crystal; space group; theory; result; measured
CuNdO2; R-3m; r²SCAN; "shear modulus 28.7 GPa; Young's modulus 79.6 GPa; Poisson ratio 0.39; density 5.78 g/cm³; hydrostatic bulk modulus 115 GPa; universal anisotropy index 4.2"; -
AuAgLi2; Fm-3m; PBEsol; "shear modulus 15 GPa; Young's modulus 41 GPa"; -
Sc2Rb3Cl9; R-3c; r2SCAN+rVV10; "shear modulus 8.5 GPa; Young's modulus 22.3 GPa; Poisson ratio 0.31; density 2.90 g/cm³; hydrostatic bulk modulus 19.9 GPa; universal anisotropy index 2.0"; -
GdNbO4 (gadolinium niobate); C2/c; r²SCAN; "shear modulus 59.4 GPa; Young's modulus 156 GPa; Poisson ratio 0.32; density 6.85 g/cm³; hydrostatic bulk modulus 140 GPa; universal anisotropy index 0.79"; bulk modulus = 164 GPa (powder, high-pressure X-ray diffraction)
V2Hf2O9; C2/m; r2SCAN+U; "shear modulus 52 GPa; Young's modulus 136 GPa"; -
BiY4Te3; Pm-3m; PBEsol; "shear modulus 30 GPa; Young's modulus 78 GPa"; -
Cu2Y3Si4; C2/m; r²SCAN; "shear modulus 73.1 GPa; Young's modulus 178 GPa; Poisson ratio 0.22; density 5.00 g/cm³; hydrostatic bulk modulus 102 GPa; universal anisotropy index 0.21"; -
Ce2H2ICl3; P3m1; r2SCAN+rVV10; "shear modulus 16.5 GPa; Young's modulus 41.0 GPa; Poisson ratio 0.24; density 4.53 g/cm³; hydrostatic bulk modulus 21.3 GPa; universal anisotropy index 3.8"; -
Sr4Pt3Ag; Pmm2; r²SCAN; "shear modulus 23 GPa; Young's modulus 61 GPa"; -
Au5HfSc4; P4/mmm; r²SCAN; "shear modulus 40.1 GPa; Young's modulus 108 GPa; Poisson ratio 0.35; density 11.5 g/cm³; hydrostatic bulk modulus 122 GPa; universal anisotropy index 0.65"; -
ZrCuSi; I4/mmm; r²SCAN; "shear modulus 98.8 GPa; Young's modulus 243 GPa; Poisson ratio 0.23; density 6.49 g/cm³; hydrostatic bulk modulus 151 GPa; universal anisotropy index 0.23"; -
Pt3Ni2La; P6/mmm; r²SCAN; "shear modulus 79 GPa; Young's modulus 207 GPa"; -